compound, source, unit cell volume [Å³]
"TlBr (CsCl type, Pm-3m, Z = 1)", experimental, 63.04
"Rb4O6 (cubic, I-43d, 40 atoms per cell)", experimental, 804.4
"Ni2ScSbO6 (trigonal corundum-related Ni3TeO6 type, R3, hexagonal axes, 30 atoms per cell, 295 K, hexagonal setting, X-ray powder diffraction)", experimental, 324.1
"NdMn6Sn6 (Immm, Z = 6, powder XRD refinement)", experimental, 1457
"C10H16O5 (P1, 31 atoms per cell, 200 K, diffraction)", experimental, 266.4
"TiN (Fm-3m, 8 atoms per cell, diffraction)", experimental, 76.12
"NaLaGa4Se8 (Fddd, Z = 16, 296 K, diffraction)", experimental, 5707
"SiO2 (P42/mnm, 6 atoms per cell, diffraction)", experimental, 46.54
"BaSnO3 (cubic, Pm-3m, 5 atoms per cell)", experimental, 69.78
"HoPd3S4 (Pm-3n, Z = 2, powder)", experimental, 292
"LaNi9Si4 (I4/mcm, Z = 4, polycrystal, X-ray powder diffraction)", experimental, 709.9
"Na (bcc, Im-3m, 2 atoms per cell, 0 K)", experimental, 75.42
"Na2MnH4S2O10 (P21/c, 38 atoms per cell, diffraction)", experimental, 399.9
"Pd (Fm-3m, 4 atoms per cell)", experimental, 58.91
"TbMo16O44 (R-3, hexagonal axes, Z = 3, 293 K, diffraction)", experimental, 2755
"DyRu2Ge2 (CeAl2Ga2 type, I4/mmm, Z = 2)", experimental, 175.4
"Zr2Al3 (Fdd2, 40 atoms per cell)", experimental, 744.9
"GdCo2B2 (body-centred tetragonal, I4/mmm, 10 atoms per cell, polycrystal, XRD Rietveld refinement)", experimental, 122
"CdAl2Te4 (defect chalcopyrite, I-4, Z = 2, 298 K, structure assignment uncertain)", experimental, 441.2
"Li8PtO6 (R-3, hexagonal axes, 45 atoms per cell, X-ray diffraction)", experimental, 381.2
"U2Pd2In (tetragonal U3Si2-type, P4/mbm, Z = 2, single crystal, diffraction)", experimental, 218.8
"CsMnF3 (cubic perovskite (CsMnF3 II), Pm-3m, Z = 1, high-pressure phase quenched to ambient conditions)", experimental, 81.07
"K2PtBr6 (K2PtCl6 type (J1_1), Fm-3m, Z = 4)", experimental, 1118
"PrCuS2 (P21/c, 16 atoms per cell, diffraction)", experimental, 321.6